First-principles data

Formula  Symmetry  System  Theory  Remark  Result  experimental value
Ag3ScF6  P6322  -  HSE06  -  theoretical band gap Eg 3.65 eV  -
K2ZrB2O6  R-3m, No. 166  temp. 300 K  r²SCAN  -  Λ_median of heat-carrying phonons 11 nm; median group speed of heat-conducting phonon modes 3.1 km/s; median τ of heat-carrying phonons 3.7 ps  -
ordered GaTe0.5Se0.5  P-3m1, No. 164  -  r²SCAN+D3(BJ)  -  directionally averaged hole effective mass (harmonic mean) 0.260 m_0  -
CdF2  Pnma, No. 62  (010) in-plane biaxial strain of +2%  r²SCAN  -  theoretical minimum direct band gap 3.632 eV  unstrained CdF2 (Fm-3m): smallest direct gap = 8.4 eV
In4RhCoSr2  Amm2, No. 38  -  r²SCAN  -  cobalt electric field gradient (Vzz) 2.67 ×10²¹ V/m²; asymmetry parameter η of the Co EFG tensor 0.20; absolute value of eQV_zz/h at the cobalt nucleus 27.2 MHz; highest pure quadrupole resonance frequency of cobalt 5.80 MHz; rhodium electric field gradient (Vzz) 4.07 ×10²¹ V/m²; asymmetry parameter η of the Rh EFG tensor 0.23  -
FeAc2SbO7  Imma, No. 74  -  r²SCAN+U  -  E above hull 97 meV atom⁻¹; density ρ 7.85 g cm⁻³; ΔEf with SOC -2.663 eV/atom  -
Ta2P3  P-6m2, No. 187  -  PBEsol  -  lowest Γ-point phonon frequency excluding acoustic modes (imaginary reported as negative) 108.0 cm⁻¹  -
Al2InLuO6  P4/mmm, No. 123  in the unit cell of LuBiAl2O6  HSE06  -  theoretical minimum direct band gap 0.900 eV  -
Cu5As  P-62m  -  r²SCAN  -  CIE L* 83; a* (CIELAB colour) 3; b* value 0.00; metric chroma C*ab 3  -
PdGaSn  F-43m  -  r²SCAN  -  unscreened free-carrier plasma energy ħω_p 7.49 eV; lowest plasmon energy 13.95 eV; solar absorptivity of the opaque material 30 %; light transmittance τv of a 10 nm layer 15 %; average interband ε₂ between 800 and 2500 nm 16  -
Mg3BeS4  I-42m, No. 121  -  PBEsol  -  electron band mass 0.44 m_0  -
Zn2Hg4CdBeTe8  Cm, No. 8  at 1 GPa  r²SCAN0  -  theoretical minimum direct band gap 1.625 eV  -
In4NiBa  Pmma, No. 51  -  r²SCAN  -  ε2^inter(3 eV) 14; ε2^inter(5 eV) 4.9  -
PdBa4  Pm-3m, No. 221  -  PBEsol  without LO-TO splitting  highest optical phonon frequency at Γ 98 cm⁻¹  -
IrMo2Si3  P4/mmm, No. 123  -  SCAN  -  DOS near EF (about ±0.2 eV) 0.582 states/eV per atom  -
Zr2Sc  P6/mmm, No. 191  -  r²SCAN  -  C_abs/V of a small sphere in water (400–700 nm) 9.8 μm²/μm³; C_abs/V of a small sphere in water (700–1350 nm) 5.9 μm²/μm³  -
orthorhombic-II ZrO2  -  -  PBEsol  -  volume 10.0 Å^3/atom  ZrO2 (P21/c): volume = 11.73 Å³/atom (298 K, diffraction)
Sr3Bi2O  Pbam  -  r²SCAN  -  total magnetic moment per atom 0.00 μB per atom  -
Y2Pt2Sn  P4/mbm  -  r²SCAN  metallic, and in good metals electrons carry most of the heat  bulk/shear modulus ratio 2.79; compressional wave velocity 3.95 km/s; transverse wave speed cT 1.94 km/s; Debye sound velocity vD 2.18 km/s; θD 232 K; glass limit of κ_lat 0.56 W/mK  -
LiI  Fm-3m  (110) surface, 8.4 Å film  r²SCAN+rVV10  -  surface electron affinity χ 1.84 eV  LiI (Fm-3m): surface electron affinity = 1.4 eV
CuAlSiSe4  I-4  -  r²SCAN  -  peak center of the strongest Raman line 186 cm⁻¹; integrated intensity of the strongest Raman line as a percentage of the total 31; Raman scattering efficiency S of the strongest mode 1500 ×10⁻⁹ per cm per sr; total Raman scattering efficiency 4700 ×10⁻⁹ per cm per sr; average electronic dielectric constant 6.59  -
LaCoGe3  I4mm  neutral Co vacancy, Co-rich  r²SCAN  -  E_f (unrelaxed) 1.58 eV; Δμ_tot 0.0 μ_B  -
cubic germanium telluride (100) covered by PtAl (100)  -  -  r²SCAN+rVV10  this method failed a lab check: work of separation  work of interfacial separation 1.27 J m⁻²  -
MnSc3S6  R3, No. 146  -  HSE06  -  DOS near EF (about ±0.4 eV) 0.239 states/eV per atom; spin polarization near the Fermi level 99.19 %; maximum atom-resolved spin moment 4.150 μ_B  -
Ra3Li4P4  Immm, No. 71  -  r²SCAN  -  hole mass along the a-axis 0.31 m_0; b-axis hole mass mh,b 0.45 m_0; effective hole mass along the crystallographic c axis 31 m_0  -
Fe6Ge2C  P4/mmm, No. 123  -  r²SCAN + spin-orbit coupling  -  local orbital moment on C for spin quantisation along the a axis -0.002 μ_B  -
Al2Pt3Ti  P-3m1, No. 164  -  r²SCAN  -  mean Bader charge on titanium atoms 1.61 e; mean Bader charge on platinum atoms -1.94 e; mean Bader charge on aluminum atoms 2.10 e  -
C4H4Li2O6  C222_1, No. 20  -  HSE06  -  theoretical minimum direct band gap 6.28 eV; theoretical Eg^SOC 6.24 eV  -
Rb3CmF8  I4/mmm, No. 139  -  r²SCAN  -  E above hull 2 meV atom⁻¹; cohesive energy 4.10 eV/atom; density ρ 4.74 g cm⁻³; M_tot 5 μB per formula unit; ΔEf with SOC -3.051 eV/atom  -
Mn2Sn3O8  P63mc  -  r²SCAN+U  -  total magnetic moment per atom 0.00 μB per atom  -
UPaKO6  Imma, No. 74  -  r²SCAN shifted to the HSE06 gap + spin-orbit coupling  -  zero-frequency electronic refractive index 1.88; optical permittivity ε_opt 3.53; index of refraction at 589 nm 1.93; optical anisotropy Δn in the long-wavelength limit 0.005; birefringence Δn at 589 nm 0.013; Abbe number 23  -
CuY2As2  -  slab model of the (11-20) surface, thickness ≈ 8 Å, indices referred to the ordered cell, Ag substituted for the outermost Cu  N12  -  WF 3.38 eV  -